Computed values

HSE06 run on eulytite (bismuth orthosilicate) finished: theoretical energy band gap = 5.32 eV; vs measured: optical gap = 4.35 eV (single crystal, transmission cut-off wavelength)
r2SCAN run on Sr₃La₃AlGa₂Si₃ [C2, monoclinic] finished: theoretical energy band gap = 0.00 eV
PBE0 run on AlIrTa₂O₈ [Cmm2, orthorhombic] finished: theoretical energy band gap = 3.44 eV
HSE06 run on Ca₂AgMg [Amm2, orthorhombic] finished: theoretical energy band gap = 0.00 eV
HSE06 run on Ca₂FeAlPO₃ [P4/nmm, tetragonal] finished: theoretical energy band gap = 0.67 eV
r2SCAN+U run on GaMoO₄ [I4₁md, tetragonal] finished: theoretical energy band gap = 2.22 eV
G0W0 with spin-orbit coupling run on Ca₅Al₂Sb₆ [Pbam, orthorhombic] finished: theoretical energy band gap = 0.77 eV; vs measured: band gap = 0.5 eV
r2SCAN+rVV10 run on CsTmS2 [R-3m] (remark: 4f levels left out) finished: theoretical energy band gap = 2.41 eV
HSE06 run on Sr3Fe2PdO9 [P-3m1] finished: theoretical energy band gap = 0.00 eV
r2SCAN run on ordered Ge₀.₇₅Si₀.₂₅ [R3̄m, rhombohedral] finished: theoretical energy band gap = 0.00 eV
HSE06 run on Na₃NiOs₂O₉ [P3̄m1, trigonal] finished: theoretical energy band gap = 0.00 eV
HSE06 run on CuAuB₂Se₄ [I4̄, tetragonal] finished: theoretical energy band gap = 2.38 eV
r2SCAN+U run on AgPuRuO₆ [C2/c, monoclinic] finished: theoretical energy band gap = 0.21 eV
LDA run on ordered Ba₀.₅Sr₀.₅Nb₂O₆ [P2/m, monoclinic], -2.4% (100) biaxial strain finished: theoretical energy band gap = 2.80 eV; vs measured: unstrained Ba0.5Sr0.5Nb2O6 (tetragonal tungsten bronze, P4bm): band gap = 3.26 eV (ceramic, spectroscopic ellipsometry)
an optimally tuned hybrid with spin-orbit coupling run on MoPoO5 [P21/c] finished: theoretical energy band gap = 3.37 eV
HSE06 run on CuAu [Imma] finished: theoretical energy band gap = 0.00 eV
HSE06 run on MgZn₂F₆ [P3̄1m, trigonal] finished: theoretical energy band gap = 7.07 eV
HSE06 run on Rb₃Re₂O₈ [R3̄m, rhombohedral] finished: theoretical energy band gap = 0.00 eV
r2SCAN+D3(BJ)-ATM run on Ca₄Au₂BiP [P2/m, monoclinic] finished: theoretical energy band gap = 0.00 eV
HSEsol run on ZrVAg [P4/nmm, tetragonal], external pressure of 2.5 GPa finished: theoretical energy band gap = 0.00 eV
HSE03 run on Ba₂MgAl₇ [P4̄m2, tetragonal] finished: theoretical energy band gap = 0.00 eV
HSE06 run on Cu4MnSe4 [I-42m], (001) surface, 11.1 Å film finished: theoretical energy band gap = 0.00 eV
MGGAC run on LuH₂Se₂Cl [P2₁/m, monoclinic] finished: theoretical energy band gap = 2.63 eV
r2SCAN run on BaPdBN [P4/nmm] finished: theoretical energy band gap = 0.00 eV